We ran r2SCAN+D4 on N3S4Cl (space group Fmm2) and found that its mean atomic volume is 20.6 Å3/atom.
When filled skutterudite UFe4P12 is calculated with r2SCAN, the mean atomic volume is 13.7 Å3/atom.
When Na3BaLaO4 (space group C2/m) is calculated with r2SCAN, the mean atomic volume is 17.4 Å3/atom.
We ran HSE06 on Ra4TiSi3O12 (space group P1) and found that its mean atomic volume is 17.6 Å3/atom.
We ran r2SCAN on CsRbTe2 (space group P-6m2) and found that its mean atomic volume is 51.7 Å3/atom.
We ran vdW-DF3-opt2 on LiCu2AlP2 (space group Ibam) and found that its mean atomic volume is 17.7 Å3/atom.
When alpha-magnesium bismuthide is calculated with PBE, the mean atomic volume is 28.5 Å3/atom.
When lithium nitrate (LiNO3) (space group R-3c) is calculated with r2SCAN+rVV10, the mean atomic volume is 9.2 Å3/atom.
When NaAlSiS4 (space group I-4) is calculated with r2SCAN, the mean atomic volume is 23.6 Å3/atom.
When RuZr3N4 (space group I4/mmm) is calculated with MACE-MPA-0 (machine-learned potential), the mean atomic volume is 11.6 Å3/atom.
When K2Zn(CN)4 (space group Fd-3m) is calculated with r2SCAN, the mean atomic volume is 22.2 Å3/atom. As measured, it has a volume of 22.41 Å³/atom (diffraction).
When BaSrTi2O6 (space group R3m) is calculated with r2SCAN+rVV10, the mean atomic volume is 12.3 Å3/atom.
We ran HSE06 on SnP2S6 (space group R3) and found that its mean atomic volume is 26.0 Å3/atom.
When A-lanthanum oxide (P = 8 GPa) is calculated with LDA, the mean atomic volume is 14.7 Å3/atom. In the lab, La2O3 (Ia-3) at ambient pressure shows a volume of 18.62 Å³/atom (diffraction).
When Ga2AlN3 (space group P3m1) (under biaxial strain of +1% in the (0001) plane) is calculated with r2SCAN, the mean atomic volume is 11.3 Å3/atom.
When thallium tetrachloroaurate (TlAuCl4) (space group C2/m) is calculated with r2SCAN+rVV10, the mean atomic volume is 27.7 Å3/atom. When TlAuCl4 (C2/c) is measured, the volume is 28.26 Å³/atom (diffraction).